DFT results

Task: estimate the r2SCAN result for EuCd [Pm-3m].
Answer: D_calc 7.36 g/cc, ΔE vs. competing phases -75 meV atom⁻¹, cohesive energy 2.02 eV per atom and density of states at the Fermi level 0.72 per eV per atom

Q: What does PBE give for CdZnSe2 [P3m1] (on the lattice of CdZnS2)?
A: The c33 is 137.5 GPa, the c44 is 7.07 GPa, the Hill-averaged Poisson ratio is 0.458, the isotropic aggregate VP is 4.085 km s⁻¹, the shear sound speed (polycrystalline) is 1.135 km s⁻¹ and the elastic Debye temperature θD is 135.4 K.

Task: estimate the r2SCAN result for Tl2CrF6 [P-3m1].
Answer: net magnetization 0.00 μB/atom

Task: estimate the r2SCAN result for rubidium aluminum tungstate (RbAlW2O8) [P2].
Answer: net magnetization 0.00 μB/atom

Q: What does HSE06 give for barium thiosilicate (Ba2SiS4) [Ama2]?
A: The calculated band gap is 4.09 eV.

Q: What does r²SCAN+rVV10 give for Ca2GaAlSi2 [P3m1]?
A: The V/N is 21.7 Å^3/atom.

Q: What does r²SCAN+U give for Li3Cr2O5 [P1]?
A: The maximum local magnetic moment is 2.36 μ_B, the saturation magnetisation μ_0M_s is 0.00 T and the E(lowest non-FM order) − E(FM) is -9.4 meV per magnetic atom.

Task: estimate the LDA result for MgAgSb [F-43m].
Answer: V/N 21.8 Å^3/atom
Experimentally, MgAgSb (I-4c2) has a volume of 22.27 Å³/atom (diffraction).